Experiment gives KP (P212121, 16 atoms per cell, diffraction) a conventional cell volume of 441.4 Å³. Experiment gives Yb2O3 (Ia-3, 80 atoms per cell, diffraction) a conventional cell volume of 1134 Å³.